Calculated properties

## α-N4Si3, temperature: 300
DFT (PBEsol) results
lattice thermal conductivity along c at 300 K by the Boltzmann equation in PBEsol: 140.52 W/(m K)
experiment: thermal conductivity = 59 W/(m K) (300 K)

## MnTi4(PO4)6 in R-3
r2SCAN+U results
rms displacement along one axis at 0 K (Mn): 0.050 Å
rms displacement along one axis at 0 K (Ti): 0.039 Å
rms displacement along one axis at 0 K (P): 0.039 Å
rms displacement along one axis at 0 K (O): 0.061 Å

## C8H12CaN2O8 in P21/c
hybrid DFT (HSE06) results
computed least direct gap: 6.07 eV
computed band gap with spin-orbit coupling: 5.81 eV

## α-CuInSe2, F-for-Se substitution
hybrid DFT (HSE06) results
remark: further charges may be stable
transition level above valence band (+1/0): 0.86 eV
transition level below conduction band (+1/0): 0.00 eV

## P2PdS6 in C2, monoclinic
r2SCAN and r2SCAN+rVV10 results
largest Pockels coefficient: 4.66 pm/V
largest n3r: 226 pm/V
largest n3r over the permittivity along the field: 15.4 pm/V

## Ag2Al3Cu3Ni2 in Cm, monoclinic, external pressure of 12 GPa
DFT-LDA results
density of states within about 0.2 eV of the Fermi level: 0.365 states/eV per atom

## Ca3TeO6 in R-3
DFT (r2SCAN) results
volume: 14.1 Å³ per atom

## HfZrO4 in Pc, Sr on Hf's site next to W on Hf's site, an ordered alloy
DFT (r2SCAN) results
remark: the host may rearrange around Sr_Hf–W_Hf(+3); the host may rearrange around Sr_Hf–W_Hf(+2)
transition level above valence band (+3/+2): -0.20 eV